[DFT-HSE06] monoclinic HgFeCl14 in #5: calculated least direct gap = 1.12 eV, calculated band gap with spin-orbit coupling = 1.11 eV
[r2SCAN+rVV10] C5H5AlBr3N in P21/c: calculated least direct gap = 3.83 eV
[DFT-HSE06] cubic Tl2MnOsO6 in #225: calculated least direct gap = 0.69 eV
[DFT-HSE06] tetragonal Hg3BeTe4 in #121: calculated least direct gap = 0.86 eV, calculated band gap with spin-orbit coupling = 0.56 eV, calculated least direct gap with spin-orbit coupling = 0.56 eV
[DD-r2SCANH with spin-orbit coupling] demicheleite-(I) (BiSI) in Pnma, on the r2SCAN+rVV10 structure: calculated least direct gap = 1.86 eV; vs experiment: smallest direct gap 1.63 eV (room-temperature photoluminescence peak)
[DFT-HSE06] Cs4PbO3 in P21: calculated least direct gap = 2.90 eV, calculated band gap with spin-orbit coupling = 2.89 eV, calculated least direct gap with spin-orbit coupling = 2.91 eV
[DFT-HSE06] monoclinic C13H15NO3 in #9: calculated least direct gap = 4.87 eV, calculated band gap with spin-orbit coupling = 4.85 eV
[HISS] monoclinic Na7Co2O6 in #15, using the r²SCAN-relaxed structure: calculated least direct gap = 2.24 eV
[DFT-HSE06] orthorhombic NH4LiBeF4 in #33: calculated least direct gap = 9.10 eV, calculated band gap with spin-orbit coupling = 9.10 eV
[DFT-HSE06] triclinic GeAs2O7 in #2: calculated least direct gap = 4.80 eV, calculated band gap with spin-orbit coupling = 4.75 eV
[DFT-HSE06] rhombohedral AgInSn2Br6 in #146: calculated least direct gap = 2.39 eV, calculated band gap with spin-orbit coupling = 2.28 eV, calculated least direct gap with spin-orbit coupling = 2.28 eV
[DFT-HSE06] trigonal RbScPuCl6 in #163: calculated least direct gap = 1.10 eV